compound	space group	method	result	measured
Cd₃ZrSe₂Cl₆	P2	HSE06+D3	atomic volume 27.4 A^3/atom	-
GaYN₂	P4̄m2	PBEsol	directionally averaged long-wavelength refractive index 2.681	-
Ti₂Ga	P6₃/mmc	PBEsol	atomic volume 15.6 A^3/atom	volume 16.15 Å³/atom (diffraction)
LuScSi₂O₇	C2	AM05	hole effective mass m_h* harmonically averaged over directions 2.598 mₑ	-
Sn₃PbTe₄	Pm3̄m	PBE	atomic volume 33.4 A^3/atom	-
K₂CuGaCl₆	Fm3̄m	r²SCAN+rVV10	ρ 3.09 g/cm3; E_hull (compound itself excluded from the hull) 62 meV per atom; E_coh 3.29 eV atom⁻¹	-
LiCaSn4	P4/mmm	r²SCAN	total solar absorptance of a smooth, flat surface 19 %; daylight transmittance at a film thickness of 10 nm 19 %	-
NdRhIn₅	P4/mmm	r²SCAN	ρ 8.31 g/cm3; E_hull (compound itself excluded from the hull) -28 meV per atom; D(E_F) 0.30 per eV per atom	-
La₃W₂N₇	I4/mmm	r²SCAN	ΔH_f -1.26 eV atom⁻¹	-
Pb5O4S	P21/m	r²SCAN+rVV10	ρ 8.92 g/cm3; E_coh 4.12 eV atom⁻¹	-
Nb₂NCl₂	R3̄m	r²SCAN, from the Fermi surface	average unscreened plasma frequency 3.42 eV	-
alpha-MnTe	P63/mmc	r²SCAN+rVV10	atomic volume 24.0 A^3/atom	volume 25.25 Å³/atom (diffraction)